Simulation summary

Pt3Si (space group C2/m), (20-1) surface by r2SCAN → surface energy γ 1.60 J m-2
La2MgNiO6 (space group R-3) by HSE06 → theoretical E_g^dir 2.96 eV
RbSrMgIn (space group F-43m) by PET-OMat-S (machine-learned potential) → min. optical phonon freq. at Γ (imag. as negative) 41.25 cm-1
Ba2MgBi2 (space group Ibam) by r2SCAN + spin-orbit coupling (remark: The undoped crystal's own electrons and holes change the coefficient by 10 μV/K or more up to 10¹⁸ per cm³ at 600 K and up to 10¹⁹ at 900 K, and the second set's often at heavier doping and lower temperature too. Those values hang on the gap, and on giving electrons and holes the same relaxation time. r2SCAN usually makes a gap too narrow. HSE06 gives these bands a gap of 0.51 eV) → S (undoped, τ ∝ 1/DOS, 300 K) -31 uV/K, S (undoped, τ ∝ 1/DOS, 600 K) -11 uV/K, S (undoped, τ ∝ 1/DOS, 900 K) 7 uV/K
K3Ta2AsSe11 (space group Cc) by vdW-DF2 → ΔE_f -0.75 eV atom⁻¹
CaHf4N6 (space group Cmcm) by r2SCAN → electron effective mass 0.69 m_e
Sc4Ni2AlGe4 (space group C2/m) by r2SCAN → interband imaginary permittivity ε″ at 0.5 eV 40, interband imaginary permittivity ε″ at 0.75 eV 26, interband imaginary permittivity ε″ at 1 eV 26, interband imaginary permittivity ε″ at 1.25 eV 27, interband imaginary permittivity ε″ at 1.5 eV 23, interband imaginary permittivity ε″ at 2 eV 19
BaHo2PdO5 (space group P4/mbm), at a temperature of 300 K by r2SCAN → phonon thermal conductivity in the a direction inside one 100 nm grain 2.4 W/(m K), grain-interior phonon thermal conductivity parallel to b at 100 nm grain size 2.4 W/(m K), intragrain lattice thermal conductivity along c for a grain size of 100 nm 3.1 W/(m K)
NbVRh2 (space group P4/mmm) by r2SCAN (remark: With all its spins parallel, the crystal lies 6.7 meV per spin above this order in r2SCAN, which is far more than in the model. So its spins don't follow the model, and none of these values can be relied on) → mean V spin magnetic moment including the spin polarization it induces 1.08 Bohr magnetons
KNaIrBr6 (space group P312) by r2SCAN+rVV10 → EFG V_zz (K) -0.52 ×10²¹ V/m², K quadrupolar asymmetry parameter η_Q 0.00, magnitude of C_Q(K) 0.760 MHz, frequency of the uppermost K NQR line 0.380 MHz, EFG V_zz (Na) 0.43 ×10²¹ V/m², Na quadrupolar asymmetry parameter η_Q 0.00
cubic CsO4Cl by r2SCAN-L → cell volume per atom 20.0 Å³ per atom; vs measured: volume 21.01 Å³/atom (diffraction)
PtAg2Au4 (space group C2/m) by r2SCAN → N_5d(E_F) of Pt in states/(eV·Pt atom) 0.48, N_4d(E_F) of Ag in states/(eV·Ag atom) 0.038, N_5d(E_F) of Au in states/(eV·Au atom) 0.093
Au2PdIn (space group P4/mmm) by r2SCAN → shortest Au–Au bond length 2.88 Å, nearest-neighbour bond length d(Pd–In) 2.88 Å
C20H10F2N2O2 (space group P-1), electron self-trapping by r2SCAN+rVV10 (remark: the carrier may be free) → polaron binding energy 0.15 eV, level position below the CBM 0.39 eV, energy cost of the lattice distortion 0.24 eV
AlCr12Rh7O48 (space group P1) by r2SCAN+U → theoretical density 3.79 g/cm3, formation energy ΔE_cp relative to the most competing phases 35 meV/atom
CuMgGe3N5 (space group P21) by r2SCAN+rVV10 → theoretical density 5.52 g/cm3, formation energy ΔE_cp relative to the most competing phases 60 meV/atom, cohesive energy 4.57 eV atom⁻¹
LaAg9Zn3 (space group P-1), neutral interstitial Zn, 26-atom supercell by r2SCAN → maximum displacement of a host atom from its unrelaxed position 0.757 Å
cubic YSb (100)/defect chalcopyrite ZnAl2Te4 (100) interface by r2SCAN+rVV10 (remark: this method failed a lab check: work of separation) → ideal work of separation 0.279 J m-2
CuMg30AlO32 (space group P4/mmm) by r2SCAN → electronic dielectric constant 3.08, ionic permittivity 7.44, n 1.75, birefringence Δn 0.002, electronic zero-frequency reflectivity R(0) 0.075, electronic polarizability 58.0 Å³ per formula unit
KSc2F7 (space group Cmmm) by PBEsol → ΔE_f -3.78 eV atom⁻¹
Cd2ZnWO6(010) (space group P21/c), 8.2 Å thick film by HSE06 → surface energy γ 0.83 J m-2
Sr2PtRhN2 (space group Pmmm) by r2SCAN → elastic stiffness constant C11 313 GPa, elastic stiffness constant C12 57.5 GPa, elastic stiffness constant C13 44.2 GPa, elastic stiffness constant C22 323 GPa, elastic stiffness constant C23 54.0 GPa, elastic stiffness constant C33 123 GPa
LiCrUSe4 (space group Imma) by r2SCAN → mean Bader basin volume V_Bader of Li 4.2 Å3, mean Bader basin volume V_Bader of Cr 11.2 Å3, mean Bader basin volume V_Bader of U 20.7 Å3, mean Bader basin volume V_Bader of Se 34.4 Å3
Na3Ag2SbO6 (space group C2/m) by r2SCAN → net magnetic moment μ 0.00 Bohr magnetons per atom
AgNaZnSiTe4 (space group I-4) by PBEsol → min. optical phonon freq. at Γ (imag. as negative) 30.94 cm-1
O3-sodium ferrite by r2SCAN + spin-orbit coupling → magnetic anisotropy constant K -1.35 MJ/m³, MAE -0.36 meV per magnetic atom
K2VBr2Cl4 (space group I4/m) by r2SCAN+U+rVV10 shifted to the HSE06 gap → long-wavelength index of refraction 1.98, electronic dielectric constant 3.91, refractive index at a wavelength of 589 nm 2.15, Δn(λ → ∞) 0.022, birefringence Δn at 589 nm 0.044, direct absorption edge (α = 1 μm⁻¹) 2.45 eV
NaTl2F3 (space group Immm) by r2SCAN+rVV10 shifted to the HSE06 gap → theoretical absorption onset relative to the band gap 0.01 eV, direct optical absorption coefficient α at λ = 589 nm 0.00 per μm, ideal solar cell efficiency for a 0.5 μm thick absorber with direct absorption only 11.7 %
TiCo4Pt (space group F-43m) by r2SCAN → EFG V_zz (Ti) 0.00 ×10²¹ V/m², EFG V_zz (Co) -5.43 ×10²¹ V/m², Co quadrupolar asymmetry parameter η_Q 0.00, magnitude of C_Q(Co) 55.2 MHz, frequency of the uppermost Co NQR line 11.8 MHz, EFG V_zz (Pt) 0.00 ×10²¹ V/m²
CeMn2Ge2 (space group I4/mmm) by r2SCAN → theoretical bandgap energy 0.00 eV
SrPt3Ge2 (space group P63/mmc) by r2SCAN → colour parameter L* 79, CIE 1976 a* coordinate -2, b* 11, CIELAB chroma 12
olivine-type LiMgAsO4, p-type carriers by HSE06 + spin-orbit coupling → 600 K Seebeck coefficient when doped to 1e+18 carriers per cubic centimeter 741 uV/K, 600 K Seebeck coefficient when doped to 1e+19 carriers per cubic centimeter 543 uV/K, 600 K Seebeck coefficient when doped to 1e+20 carriers per cubic centimeter 347 uV/K, 600 K Seebeck coefficient when doped to 1e+21 carriers per cubic centimeter 165 uV/K